According to r2SCAN+D3(BJ), a two-dimensional structure of GeSeTe [#156] (N = 3 layers) has a calculated energy band gap of 0.00 eV.

At the HSE06 level, X2-Sc₂SiO₅ (+0.75% (001) biaxial strain) shows a calculated energy band gap of 6.32 eV.

At the HSE06 level, LiScIrSb [#216] shows a calculated energy band gap of 1.39 eV.

According to HSE06, NbI₅ [#2] has a calculated energy band gap of 1.72 eV. In experiments on NbI5 (phase not stated), the band gap is 1.0 eV.

At the HSE06 level, SrNiPaS₃ [#63] shows a calculated energy band gap of 0.65 eV.

According to r2SCAN, the (101) face of CuAlSe₂ [#84] (4.2 Å slab) has a calculated energy band gap of 1.92 eV. In experiments on bulk CuAlSe2 (I-42d), the band gap is 2.65 eV.

According to HSE06, RuInGa₂ [#14] has a calculated energy band gap of 0.66 eV.

At the HSE06 level, Cu3ZnCr4O12 [Im-3] shows a calculated energy band gap of 0.00 eV.

According to HSE06, Ge₅SSe₂Te₂ [#160] has a calculated energy band gap of 0.66 eV.

At the G0W0 with spin-orbit coupling level, WMoS₄ [#51] shows a calculated energy band gap of 1.45 eV. As measured, WMoS4 (alloy, P63/mmc) has a band gap of 1.4 eV (photoluminescence at ambient conditions).

According to HSE06, YSeBr [Pmmn] has a calculated energy band gap of 3.22 eV.

At the HSE06 level, NiPt5Fe2 [I4/mmm] (-3.6% biaxial strain in the (001) plane) shows a calculated energy band gap of 0.00 eV.

At the HSE06+D3(BJ) level, HfTiTe₄ [#10] (P = 4.5 GPa) shows a calculated energy band gap of 0.00 eV.

According to HSE06, Rb2ReClF5 [I4mm] has a calculated energy band gap of 3.88 eV.

According to HSE06, Pb₂SiSe₄ [#14] has a calculated energy band gap of 2.44 eV.

According to HSE06, (CSF₄)(C₂F₄)₅ [#1] has a calculated energy band gap of 3.34 eV.

According to HSE06, Y₂PdAs₂ [#186] has a calculated energy band gap of 0.00 eV.

According to HSE06, Mg₃AuGa₃Ge₂ [#189] has a calculated energy band gap of 0.00 eV.

According to HSE06, C8H5MnO3 [P21/c] has a calculated energy band gap of 5.20 eV.

At the r2SCAN level, OI-TiO2 [Pbca] shows a calculated energy band gap of 2.61 eV. In the lab, it shows a band gap of 3.0 eV (brookite).

At the HSE06 level, a (001)-oriented slab of HfIn₂ (about 13 Å thick, with zinc in place of the outermost indium) shows a calculated energy band gap of 0.00 eV.

At the r2SCAN level, CeCuAsH [#129] shows a calculated energy band gap of 0.00 eV.

At the B3LYP level, CsErZnTe₃ [#63] (at the r2SCAN+rVV10 geometry) (remark: 4f levels left out) shows a calculated energy band gap of 2.51 eV. When it is measured, the band gap is 2.12 eV (approximate value).

At the HSE06 level, langbeinite-type K₂Mg₂Be₃F₁₂ shows a calculated energy band gap of 9.47 eV.